Simulation summary

| crystal | symmetry | case | theory | remark | result | expt. |
|---|---|---|---|---|---|---|
| NaGd₂F₇ | P2₁, monoclinic | - | DFT-PBE | - | largest atomic moment 6.82 μB; magnetisation 0.00 T; lead of parallel spins over the best other order 0.0 meV per magnetic atom | - |
| BaInGe | P3m1, trigonal | - | DFT-r2SCAN | - | theoretical band gap 0.00 eV | - |
| L12 PdCu₃ | Pm-3m, cubic | (001) in-plane biaxial strain of +1.6% | CHGNet 0.3.0 (machine-learned potential) | - | energy relative to the unstrained cell 1.405 meV/atom; mean in-plane stress, positive in tension 1.054 GPa | - |
| lead(II) carbonate (PbCO₃) | R3m, rhombohedral | gap: HSE06, wavelength: 589, thickness: 500 | r2SCAN+rVV10 with independent particles and HSE06's gap, at 589 nm | - | refractive index at 589 nm, if that lies below the direct gap 2.06; birefringence at 589 nm, if that lies below the direct gap 0.261 | - |
| silver monobromide (AgBr) | Cmcm, orthorhombic | - | vdW-DF-cx | - | density 7.07 g/cm³ | AgBr (face centered cubic, Fm-3m): density 6.47 g/cm³ |
| Eu₂RhPd | Amm2, orthorhombic | - | DFT-PBE | - | magnetic moment 3.34 μB/atom | - |
| nickel disulphide (NiS₂) | P-3m1, trigonal | - | DFT-r2SCAN | - | formation energy -0.32 eV/atom | NiS2 (Pa-3): formation enthalpy -130 kJ/mol |
| ordered Sc₀.₅Al₀.₅N | P-4m2, tetragonal | in the unit cell of GaAlN₂ | GW (G0W0@PBE) | - | theoretical smallest direct gap 4.270 eV | - |
| CdAgSb | F-43m, cubic | - | revTPSS | - | density of states within about 0.2 eV of the Fermi level 0.308 states/eV per atom; mean Fermi velocity 9.067 10⁵ m/s | - |
| LaPdHg | P-62m, hexagonal | - | anisotropic Eliashberg theory in PBEsol | - | superconducting temperature by anisotropic Eliashberg theory 0.5 K | - |
| cobalt distannide (CoSn₂) | I4/mcm, tetragonal | Al_Sn defect, 1 in every 16 substituted | MACE-MPA-0 (machine-learned potential) | - | substitution energy -0.20 eV | - |
| Cs₂Ni₃In₅ | R-3m, rhombohedral | - | DFT-r2SCAN | - | density 4.70 g/cm³; energy above competing phases 17 meV/atom; cohesive energy 2.96 eV/atom; states at Fermi level 0.38 per eV per atom | - |
| Na2BaSnS4 | I-42m | - | DFT-r2SCAN | - | largest coupling of a longitudinal thickness vibration 2.2 %; largest longitudinal piezoelectric stress coefficient 0.31 C/m² | - |
| lanthanum orthoniobate (LaNbO₄) | I4₁/a, tetragonal | - | DFT-PBE | - | magnetic moment 0.00 μB/atom | - |
| ordered Ta₀.₅Nb₀.₅W | P4/mmm, tetragonal | - | DFT-r2SCAN | - | resistivity times mean free path, ρλ (mean over directions) 6.448 10⁻¹⁶ Ω m²; resistivity times mean free path, ρλ (in the basal plane) 6.428 10⁻¹⁶ Ω m²; resistivity times mean free path, ρλ (along c) 6.489 10⁻¹⁶ Ω m²; Poisson's ratio (Hill average) 0.370; longitudinal speed of sound in a polycrystal 4.674 km/s; transverse speed of sound in a polycrystal 2.120 km/s | - |
| strontium disulfide (SrS₂) | I4/mcm, tetragonal | - | HSE06+D3 | - | theoretical band gap 2.34 eV | SrS2 (C2/c): band gap 2.47 eV (nanostructure, diffuse reflectance) |
| Mo₃Ag | Pm-3m, cubic | - | DFT-r2SCAN | - | volume 15.7 Å³/atom | - |
| CdAlCl₄ | C2/m, monoclinic | - | DFT-HSE06 | - | theoretical least direct gap 3.94 eV | - |
| antimony sulfochloride (SbSCl) | Pm, monoclinic | - | r2SCAN+D4 | - | theoretical band gap 1.85 eV | - |
| cristobalite-type boron arsenate | - | - | PET-OMAD-S (machine-learned potential) | - | volume 11.6 Å³/atom | volume 11.26 Å³/atom (diffraction) |
| HgBO₂ | P2₁/c, monoclinic | - | r2SCAN+rVV10 | - | theoretical least direct gap 2.99 eV | - |
| rhombohedral tungsten(IV) sulfide | - | nanosheet, 3-layer | rev-vdW-DF2 | - | cleavage energy 0.43 J/m2 | - |
| LaSc3As4 | Pm-3m | - | DFT-PBEsol | - | formation energy -1.31 eV/atom | - |
| NiOs₃Al₄ | Im-3m, cubic | - | WC | - | density of states within about 0.4 eV of the Fermi level 0.615 states/eV per atom | - |
| α-anhydrous beryllium sulfate | - | +2.4% (001) biaxial strain, out-of-plane dimension fixed | GLLB-SC | doubtful | hole mass (harmonic mean over directions) 6.386 m_e | - |
| vacancy-ordered double perovskite potassium bromoplatinate | - | (001) in-plane biaxial strain of +3% | DFT (LDA) | doubtful | static dielectric constant 11.0 | - |
| Mg2NCl | R-3m | - | DFT-PBE | - | magnetic moment 0.00 μB/atom | - |
| Ba₂Pt | Pnma, orthorhombic | spin-paired calculation | DFT-r2SCAN | - | density 6.34 g/cm³; cohesive energy 3.94 eV/atom; states at Fermi level 0.525 per eV per atom | - |
| Ti₃AlC | Pm-3m, cubic | La_Ti defect, 1 in every 24 substituted | DFT-PBEsol | - | lattice constant a 4.183 Å; mean distance from the doped site to its 2 nearest neighbours 2.331 Å; change in volume per atom 3.068 % | - |
| Y₃RhP | Cmcm, orthorhombic | - | DFT-r2SCAN | - | largest atomic moment 0.08 μB; magnetisation 0.07 T; size of the spin polarisation at Fermi level 19 %; lead of parallel spins over the best other order 9 meV per magnetic atom | - |
| boron nitride (BN) | P-6m2, hexagonal | - | optB86b-vdW | - | magnetic moment 0.00 μB/atom | - |
| ZrSiC₂ | R3m, rhombohedral | - | PET-MAD-S 1.6+D3(BJ) (machine-learned potential) | - | lowest optical phonon at the zone centre (negative if imaginary) 154.0 cm⁻¹ | - |